| Crystal | Symmetry | System | Functional | Result | lab value |
|---|---|---|---|---|---|
| URhSn | P-62m | - | PBEsol | length of lattice vector a 7.213 Å; cell parameter along the c axis 4.038 Å; theoretical density 12.59 g/cm3; mean NN distance 2.803 Å | a = 7.358, c = 3.983 Å (85 K, neutron powder diffraction) |
| BiGaO3 | Cm | - | HSE06 | length of lattice vector a 5.263 Å; cell length b 5.231 Å; cell parameter along the c axis 4.794 Å; theoretical density 8.234 g/cm3; mean NN distance 1.948 Å; mean separation ⟨d⟩ between bismuth and its 5 closest neighbors 2.333 Å | - |
| Ca2TeBr2 | C2/m | - | r2SCAN+rVV10 | length of lattice vector a 7.553 Å; cell length b 4.363 Å; cell parameter along the c axis 10.12 Å; theoretical density 3.778 g/cm3; mean NN distance 2.964 Å; mean separation ⟨d⟩ between calcium and its 6 closest neighbors 3.034 Å | - |
| Ca2MgO3 | P-3m1 | - | r2SCAN | length of lattice vector a 3.257 Å; cell parameter along the c axis 8.000 Å; theoretical density 3.444 g/cm3; mean NN distance 2.284 Å; mean separation ⟨d⟩ between magnesium and its 6 closest neighbors 2.215 Å | - |
| Sc8C3Se3O | R-3m | - | r2SCAN | length of lattice vector a 6.891 Å; cell parameter along the c axis 18.12 Å | - |
| ZrTi4Pt3Si8 | Pm | point defect Co_{Pt} (site 2 of 3), site fraction 1/6 | r2SCAN | length of lattice vector a 6.987 Å; cell length b 3.672 Å; cell parameter along the c axis 9.494 Å; mean distance between the dopant and its 7 nearest neighbours 2.406 Å; ΔV_atom/V_atom -1.936 % | - |
| zinc-blende BeS | F-43m | - | r2SCAN | length of lattice vector a 4.873 Å; theoretical density 2.358 g/cm3; mean NN distance 2.110 Å; distance from sulfur to the closest atom in its first coordination shell 2.110 Å; distance from sulfur to the furthest atom in its first coordination sphere 2.110 Å | a = 4.85 Å (zincblende, 298 K), density = 2.36 g/cm³ (cubic, 298 K) |
| ordered Ge0.125Si0.875 | C2/m | - | r2SCAN | length of lattice vector a 6.698 Å; cell length b 3.867 Å; cell parameter along the c axis 25.37 Å | - |
| Cu2ZnCdGa2S6 | P1 | +2.4% biaxial strain in the (001) plane | HSE06 | length of lattice vector a 6.824 Å; cell length b 6.824 Å; cell parameter along the c axis 6.618 Å; theoretical density 4.234 g/cm3; mean NN distance 2.326 Å; distance from cadmium to the closest atom in its first coordination shell 2.489 Å | - |
| D023 ZrAl3 | I4/mmm | - | vdW-DF3-opt2 | length of lattice vector a 4.000 Å; cell parameter along the c axis 17.264 Å | a = 4.007, c = 17.286 Å (D0_23) |
| ScGaAlN3 | I4mm | - | r2SCAN | length of lattice vector a 3.056 Å; cell parameter along the c axis 12.65 Å; theoretical density 5.165 g/cm3; mean NN distance 2.029 Å; distance from aluminum to the closest atom in its first coordination shell 1.977 Å; distance from aluminum to the furthest atom in its first coordination sphere 2.161 Å | - |
| SrLaZn2Si2 | P-3m1 | +0.75% (0001) biaxial strain | r2SCAN | length of lattice vector a 4.266 Å; cell parameter along the c axis 8.914 Å; theoretical density 4.886 g/cm3; mean NN distance 2.745 Å; distance from zinc to the closest atom in its first coordination shell 2.464 Å; distance from zinc to the furthest atom in its first coordination sphere 2.464 Å | - |